{"formula": "ordered SnTe0.5S1.5", "sg": "C2/m, no. 12", "case": "F dopant on a Te site", "xc": "DD-RSH-CAM", "remark": "further charges may be stable", "(+/0) level relative to the valence band maximum [eV]": 1.20, "(+/0) level's depth below the conduction band minimum [eV]": 0.03}
{"formula": "W3Sn", "sg": "P4/nmm", "xc": "DFT-r2SCAN", "ρ_calc [g cm⁻³]": 15.12, "energy of cohesion [eV/atom]": 6.54, "DOS(E_F) [per eV per atom]": 0.72}
{"formula": "Ga5As4Sb", "sg": "I-4", "case": "neutral Ga-on-Sb antisite, 40-atom cell", "xc": "DFT-PBEsol", "remark": "doubtful", "total spin moment per cell [Bohr magnetons]": 0.165, "largest atomic spin magnetic moment [Bohr magnetons]": 0.021}
{"formula": "RbF·H2O", "sg": "Pnma, no. 62", "xc": "DFT-r2SCAN", "α_e": 4.88, "electron polaron stabilization energy [meV]": 182, "electron polaron effective mass [m0]": 1.9, "hole Fröhlich coupling constant": 25.8, "average longitudinal optical (LO) phonon energy [meV]": 35}
{"formula": "Al4TiO8 (aluminum titanium oxide)", "sg": "C2/m, no. 12", "case": "Gd dopant on a Ti site", "xc": "r²SCAN with HSE06 band edges", "remark": "further charges may be stable", "PL band width W(300 K) for electron capture by the 0 state [eV]": 0.81}
{"formula": "La-Mg-Ir compound La6Mg23Ir", "sg": "Fm-3m, no. 225", "xc": "DFT-r2SCAN", "modulus of elasticity in shear [GPa]": 20.9, "E-modulus [GPa]": 53.3, "Poisson's ratio": 0.27, "ρ_calc [g cm⁻³]": 3.35, "inverse volume compressibility [GPa]": 39.2, "universal anisotropy index A^U": 0.51}
{"formula": "BaPd4SnAs2 (barium palladium tin arsenide)", "sg": "P4/mmm, no. 123", "xc": "DFT-r2SCAN", "shortest Pd–As distance [Å]": 2.55, "shortest Pd–Sn distance [Å]": 2.68, "shortest Ba–As distance [Å]": 3.44}
{"formula": "trigonal GST-147", "case": "Ca dopant on a Sb site (site 2 of 2), 1 out of 12", "xc": "DFT-HSE06", "calculated largest E_g near the Fermi energy [eV]": 0.511, "calculated gap between the highest occupied and lowest unoccupied levels [eV]": 0.000, "measured": "GeSb4Te7 (amorphous): optical gap 0.5 eV (film, optical transmission)"}
{"formula": "Cu2PdTe6 (copper palladium telluride)", "sg": "P-31m, no. 162", "xc": "r²SCAN+rVV10", "Te 5p orbital occupancy per atom": 4.2, "Te 5p-band center vs. E_F (occupied states) [eV]": -3.35}
{"formula": "Ba3ScHf2O9 (barium scandium hafnium oxide)", "sg": "P-3m1, no. 164", "case": "neutral vacant Hf site, calculated in a cell of 30 atoms", "xc": "DFT-r2SCAN", "average outward displacement of the defect's nearest neighbors [Å]": 0.136, "maximum atomic displacement in the host lattice [Å]": 0.225}
{"formula": "La-Ag-Al compound LaAg2Al2", "sg": "I4/mmm, no. 139", "case": "under 3 GPa", "xc": "OFR2", "calculated E_gap [eV]": 0.00}
{"formula": "TlLaSnBr6 (thallium lanthanum tin bromide)", "sg": "P-31c, no. 163", "xc": "r²SCAN+rVV10 shifted to the HSE06 gap", "long-wavelength index of refraction": 2.00, "high-frequency relative permittivity": 4.01, "refractive index at 589 nm": 2.08, "birefringence Δn at long wavelengths": 0.053, "birefringence (λ = 589 nm)": 0.062, "Abbe no.": 17}
{"formula": "CsIO3", "sg": "R3m", "xc": "DFT-r2SCAN", "calculated smallest direct gap including spin–orbit coupling (SOC) [eV]": 3.31, "measured": "band gap 4.2 eV (powder)"}
{"formula": "Rh-Ir compound Rh5Ir", "sg": "Amm2, no. 38", "xc": "DFT-r2SCAN", "real part of the dielectric function at 633 nm": -25, "imaginary part of the dielectric function at 633 nm": 42}
{"formula": "Bi2OsO6 (bismuth osmium oxide)", "sg": "P-1, no. 2", "xc": "DFT-r2SCAN", "E_form [eV/atom]": -1.24}
{"formula": "maghrebite (MgAl2(AsO4)2(OH)2·8H2O)", "xc": "DFT-r2SCAN", "r2SCAN E_g w/o SOC [eV]": 5.04}
{"formula": "La6MoO12", "sg": "R-3", "xc": "r²SCAN+D3(BJ)", "remark": "doubtful: it includes the strain energy of another functional's geometry", "E_form [eV/atom]": -3.47}
{"formula": "SrSnTe2 (strontium tin telluride)", "sg": "R-3m, no. 166", "xc": "DFT-HSE06", "calculated E_gap [eV]": 1.68}
{"formula": "Mg-Hf-Ir compound MgHf5Ir6", "sg": "Immm, no. 71", "xc": "DFT-r2SCAN", "interband ε_2 at 0.5 eV": 30, "interband ε_2 at 0.75 eV": 29, "interband ε_2 at 1 eV": 23, "interband ε_2 at 1.25 eV": 21, "interband ε_2 at 1.5 eV": 20, "interband ε_2 at 2 eV": 18}
{"formula": "P-3m1 BaMg2As2 (0001)/P42/mnm NiF2 (100) heterointerface", "xc": "r²SCAN+rVV10 with HSE06 band edges", "valence-band edge of BaMg2As2 above that of NiF2 [eV]": 3.52, "conduction-band edge of BaMg2As2 above that of NiF2 [eV]": -0.90}
{"formula": "Cmcm HfSi2 (010) grown on P4mm BaTiO3 (100)", "xc": "r²SCAN+rVV10", "remark": "this method failed a lab check: work of separation", "interfacial work of separation [J m-2]": 2.28}
{"formula": "ZrPtSn", "sg": "F-43m", "case": "at 600 K", "xc": "DFT-r2SCAN", "median phonon mean free path for heat conduction [nm]": 30, "thermal-conductivity-weighted median phonon group velocity [km/s]": 2.2, "κ-weighted median phonon relaxation time [ps]": 12}
{"formula": "V5Ge3B", "sg": "P63/mcm, no. 193", "xc": "DFT-r2SCAN", "frequency of the highest phonon mode [cm^-1]": 631, "arithmetic mean of the phonon frequencies [cm^-1]": 269, "Θ_D from the first moment of the phonon DOS [K]": 516, "largest phonon band gap [cm^-1]": 160, "E_ZPE [meV/atom]": 50.0, "mass-specific isochoric heat capacity at 298 K [J/(g K)]": 0.398}
{"formula": "Cu2SiS3", "sg": "Cmc21", "case": "Cu on Si's site, in the growth that favours it most", "xc": "r²SCAN with HSE06 band edges", "E_form at the VBM (q = -3) [eV]": 5.72}
{"formula": "Pt2CoAl", "sg": "I4/mmm", "xc": "DFT-r2SCAN", "electronic density of states N(E_F) with SO coupling [per eV per atom]": 0.25, "spin-orbit-corrected cohesive energy E_coh [eV/atom]": 5.28}
{"formula": "Ag3InBr2F6", "sg": "C2/m, no. 12", "xc": "DFT-HSE06", "largest unsigned sphere-projected magnetic moment among silver sites [Bohr magnetons]": 0.36, "largest unsigned sphere-projected magnetic moment among bromine sites [Bohr magnetons]": 0.23}
{"formula": "TiGeMoO6", "sg": "P-31c, no. 163", "xc": "r²SCAN+U", "mean local plus induced spin moment per Mo atom [Bohr magnetons]": 2}
{"formula": "C2 Ni5Ge3 (001) grown on F-43m AlP (110)", "xc": "r²SCAN+rVV10", "shortest distance across the interface [Å]": 2.14, "interface dipole [eV]": -0.12}
{"formula": "Ag5Bi2F12 (silver bismuth fluoride)", "sg": "C2/m, no. 12", "xc": "DFT-r2SCAN", "net spin magnetic moment including spin–orbit interaction [μB per formula unit]": 0.98}
{"formula": "Y2Cu3Zn2", "sg": "C2/m", "xc": "DFT-r2SCAN", "bandwidth of hyperbolic dispersion [eV]": 0.00, "mean imaginary part of the interband dielectric function from 800 to 2500 nm": 43}
{"formula": "SrMnGa2Ge (strontium manganese gallium germanide)", "sg": "P4/mmm, no. 123", "xc": "r²SCAN + SOC", "magnetic anisotropy constant K [MJ/m³]": 0.088, "magneto-crystalline anisotropy energy E_MCA [meV per magnetic atom]": 0.058}
{"formula": "nickel phosphorus trisulfide (NiPS3)", "sg": "C2/m, no. 12", "xc": "DFT-r2SCAN", "mean local plus induced spin moment per Ni atom [Bohr magnetons]": 1.88}